Simulation summary

We ran r²SCAN+U on LiMnFeO3 [C2221] and found that its density is 3.90 g/cm³ and its energy above competing phases is 20 meV/atom.

When Li2BiNbS6 [R3, #146] is calculated with LDA, the density of states within about 0.2 eV of the Fermi level is 0.651 states/eV per atom.

When a sheet of Cr2MoS6 [C2/m] (1 layer) is calculated with PBE+D3(BJ), the formation energy is -0.63 eV per atom.

When Ca2ThBr6 [P3m1, #156] is calculated with rev-vdW-DF2, the magnetic moment is 0.00 μB per atom.

We ran PBE on Ba3USb3 [R3c, #161] and found that its density is 6.36 g/cm³, its energy above competing phases is 84 meV/atom, its cohesive energy is 3.65 eV/atom and its states at Fermi level is 0.25 per eV per atom.

We ran r2SCAN on Li2MoGa4 [I4/mmm] and found that its magnetic moment is 0.00 μB per atom.

We ran r2SCAN on UWN2 [Pnma] and found that its density is 15.20 g/cm³, its cohesive energy is 6.83 eV/atom and its states at Fermi level is 0.55 per eV per atom.

When CaMn2 [P63/mmc, #194] is calculated with r2SCAN, the density is 3.83 g/cm³, the energy above competing phases is 82 meV/atom, the cohesive energy is 2.76 eV/atom and the states at Fermi level is 0.49 per eV per atom.

We ran PET-OMAD-S (machine-learned potential) on GaAl3As4 [R3m] and found that its volume is 22.9 Å³ per atom.

We ran GW (G₀W₀@PBE) on 3C-SiC [F-43m, #216] (-2.4% uniaxial strain parallel to [110]) and found that its calculated band gap is 1.96 eV. Experiment gives unstrained SiC (3C, F-43m) a band gap of 2.39 eV (298 K).

We ran r²SCAN+rVV10 on CaGdAgS3 [C2/m, #12] and found that its largest atomic moment is 6.95 μB, its magnetisation is 0.00 T and its lead of parallel spins over the best other order is -1 meV per magnetic atom.

We ran r2SCAN on ZrCuAl [Imma] and found that its density is 6.19 g/cm³, its energy above competing phases is 17 meV/atom, its cohesive energy is 4.85 eV/atom and its states at Fermi level is 0.51 per eV per atom.

When Cs2KCrCl5 [I4/mcm, #140] is calculated with PBE, the volume is 36.1 Å³ per atom.

We ran an optimally tuned hybrid (PBE-based) on Tl2Cr2O7 [C2/c] and found that its tuned share of exact exchange at short range is 53.0 % and its spread of the Wannier function that it's tuned on is 2.51 Å².

We ran AM05 on wurtzite ZnO [P63mc, #186] (biaxial ε∥ = +2%, (0001) plane) and found that its hole mass (harmonic mean over directions) is 0.427 m_e, its energy relative to the unstrained cell is 5.784 meV/atom and its mean in-plane stress, positive in tension is 4.131 GPa. Experiment gives unstrained ZnO (wurtzite, P63mc) a hole mass of 0.59 m_e (single value).

When Cr2GeO6 [P21, #4] is calculated with r²SCAN+U+rVV10, the largest atomic moment is 1.88 μB, the magnetisation is 0.55 T, the size of the spin polarisation at Fermi level is 100 % and the lead of parallel spins over the best other order is 17.8 meV per magnetic atom.

We ran r2SCAN on SrMnGe2 [I-4m2, #119] and found that its largest atomic moment is 3.87 μB, its magnetisation is 0.00 T, its size of the spin polarisation at Fermi level is 0.0 % and its lead of parallel spins over the best other order is -127 meV per magnetic atom.

When CoFeSeS3 [Pm] is calculated with r2SCAN, the largest atomic moment is 1.12 μB, the magnetisation is 0.13 T, the size of the spin polarisation at Fermi level is 100 % and the lead of parallel spins over the best other order is 20 meV per magnetic atom.

When zinc-blende InP [F-43m, #216] (+1.5% biaxial strain in (111), no Poisson relaxation) is calculated with GFN1-xTB (tight binding), the energy relative to the unstrained cell is 5.682 meV/atom and the mean in-plane stress, positive in tension is 2.200 GPa.

We ran HSE06 on CPN3 [R-3c, #167] and found that its static dielectric constant is 14.2.

When Ca2MgCd2 [P4/mbm, #127] is calculated with r²SCAN, for the best-conducting or the mean polarisation, the energy of the lowest plasmon for the best-conducting or the mean polarisation is 8.62 eV.

When hexagonal delafossite ScCuO2 is calculated with AM05, the calculated band gap is 2.46 eV. As measured, ScCuO2 (phase not stated) has an optical gap of 3.3 eV.

When Ru2Be3 [P4/mbm, #127] is calculated with PBEsol, quasi-harmonic to first order, the mean linear thermal expansion at 300 K by PBEsol is 7.7 10⁻⁶/K, the mean linear thermal expansion from 300 to 1000 K by PBEsol is 9.4 10⁻⁶/K, the mean Grüneisen parameter at 300 K by PBEsol is 1.62 and the thermal pressure coefficient at 300 K by PBEsol is 5.03 MPa/K.

When CrOsF8 [C2/m, #12] is calculated with r²SCAN+U, the density is 5.24 g/cm³.

When KCuMn2F6 [R32, #155] is calculated with r2SCAN, the density is 4.02 g/cm³, the energy above competing phases is 155 meV/atom and the cohesive energy is 4.17 eV/atom.

When TlSeCN [Pbcm] is calculated with r²SCAN+rVV10, the formation energy is 0.10 eV per atom.

When MoSi2N4 [P63/mmc] is calculated with r²SCAN+rVV10, the calculated least direct gap is 2.24 eV.

When SmH3 [I4/mmm, #139] (temperature: 600) is calculated with a constant relaxation time in r²SCAN with spin-orbit coupling, the Seebeck coefficient without doping at 600 K is -130 μV/K.

When α-GeTe (biaxial ε∥ = -3%, (0001) plane) is calculated with r2SCAN (remark: without LO-TO splitting), the highest zone-center phonon is 178 cm⁻¹. As measured, unstrained GeTe (R3m) has a highest zone-centre phonon of 123 cm⁻¹ (Raman).

We ran r2SCAN on Na2Ba2UO2S4 [P-1] and found that its magnetic moment is 0.00 μB per atom.

When VNbC [P3m1, #156] is calculated with PET-OMAD-S (machine-learned potential), the formation energy is -0.49 eV per atom.

When In2AlP2As [I-4m2, #119] is calculated with PBEsol, the density is 4.456 g/cm³, the mean distance to the nearest neighbour is 2.484 Å, the lattice constant a is 4.104 Å, the lattice constant c is 17.41 Å and the mean distance from the Al site to its 4 nearest neighbours is 2.405 Å.